rock-salt VC: theory against experiment

Heat capacity at 300 K. Measurements give 33.3 J/(mol K) (heat capacity, 298.15 K) and 32.2 J/(mol K) (heat capacity, 293 K). Calculations give 35.84 J/(K mol VC) with DFT (r2SCAN), 35.4 J/(K mol VC) with DFT (PBEsol) and 35.84 J/(K mol VC) with PET-OMAD-S (machine-learned potential).

Lattice constant a. In the lab it is 4.18 Å (NaCl type). Calculations give 4.158 Å with DFT (PBE), 4.148 Å with DFT (r2SCAN), 4.088 Å with DFT-LDA and 4.119 Å with DFT (PBEsol).

Entropy at 300 K. Measurements give 6.77 cal/(mol K) (standard entropy, 298 K, nonstoichiometric compound), 27.6 J/(mol K) (standard entropy, 298 K) and 28.298 J/(mol K) (standard entropy, 298 K). Calculations give 28.82 J/(K mol VC) with DFT (r2SCAN), 27.96 J/(K mol VC) with DFT (PBEsol) and 32.56 J/(K mol VC) with PET-OMAD-S (machine-learned potential).

Volume. Measurements give 9.14 Å³/atom (diffraction). Calculations give 8.846 Å³/atom with vdW-DF-cx, 8.984 Å³/atom with DFT (PBE), 8.967 Å³/atom with rMS-RPBEl, 8.669 Å³/atom with hybrid DFT (HSE06), 8.748 Å³/atom with AM05, 8.777 Å³/atom with GFN1-xTB (tight binding), 8.898 Å³/atom with SCAN, 8.884 Å³/atom with optB86b-vdW, 8.984 Å³/atom with MACE-MPA-0 (machine-learned potential), 8.552 Å³/atom with DFT-LDA, 8.923 Å³/atom with DFT (r2SCAN), 9.12 Å³/atom with revPBE, 8.738 Å³/atom with DFT (PBEsol) and 8.898 Å³/atom with PET-MAD-S 1.6 (machine-learned potential).

Cohesive energy. Measurements give 6.9 eV per atom (cubic, atomization energy from thermochemical data at 298 K), 6.865 eV per atom (NaCl-type) and 7.315 eV per atom (NaCl type). Calculations give 6.68 eV/atom with DFT (r2SCAN), 7.06 eV/atom with DFT (PBE) and 6.89 eV/atom with r2SCAN+rVV10.

Resistivity at 300 K. In the lab it is 59 μΩ cm (NaCl type), 150 μΩ cm (cubic, 298 K) and 60 μΩ cm (293 K). Calculations give 28.05 μΩ cm with DFT (PBEsol), 34.71 μΩ cm with DFT (r2SCAN) and 34.71 μΩ cm with phonons alone in r2SCAN, at 300 K.

Band gap. In the lab it is 0 eV (NaCl type, a metal, no gap). Calculations give 0.00 eV with DFT (r2SCAN), 0.00 eV with DFT (PBE), 0.00 eV with MS1, 0.00 eV with vdW-DF, 0.00 eV with GW (G0W0 from PBE), 0.00 eV with r2SCAN+rVV10, 0.00 eV with PW91+SOC, 0.00 eV with PBEsol+SOC, 0.00 eV with DFT (PBEsol), 0.00 eV with revPBE, 0.00 eV with DFT-LDA, 0.00 eV with SCAN, 0.00 eV with optB88-vdW and 0.00 eV with hybrid DFT (HSE06).

Young's modulus. Experiment gives 418 GPa (nanoindentation), 434 GPa (B1), 430 GPa (cubic) and 422 GPa. Calculations give 555 GPa with DFT (r2SCAN), 554.3 GPa with DFT (PBEsol), 493.1 GPa with rVV10, 518.2 GPa with DFT (PBE), 511.7 GPa with PET-OMat-S (machine-learned potential), 551.2 GPa with WC, 422.3 GPa with PET-MAD-S 1.6 (machine-learned potential), 546.4 GPa with vdW-DF-cx, 440.5 GPa with PET-OMAD-S (machine-learned potential), 389.4 GPa with SevenNet-l3i5 (machine-learned potential), 580.4 GPa with DFT-LDA, 548.7 GPa with AM05, 290.3 GPa with GFN1-xTB (tight binding) and 498.3 GPa with MACE-MPA-0 (machine-learned potential).

Thermal expansion at 300 K. Experiment gives 7.2 10⁻⁶/K (fcc) and 7.16 10⁻⁶/K. Calculations give 7.523 10⁻⁶/K with PET-OMAD-S (machine-learned potential), 6.695 10⁻⁶/K with DFT (r2SCAN) and 6.244 10⁻⁶/K with DFT (PBEsol).

Superconducting temperature. Measurements give 3.2 K (NaCl type, after C+ ion implantation). Calculations give 16 K with anisotropic Eliashberg theory in PBEsol, 18.1 K with isotropic Eliashberg theory in r2SCAN, 19.7 K with anisotropic Eliashberg theory in r2SCAN and 14.4 K with isotropic Eliashberg theory in PBEsol.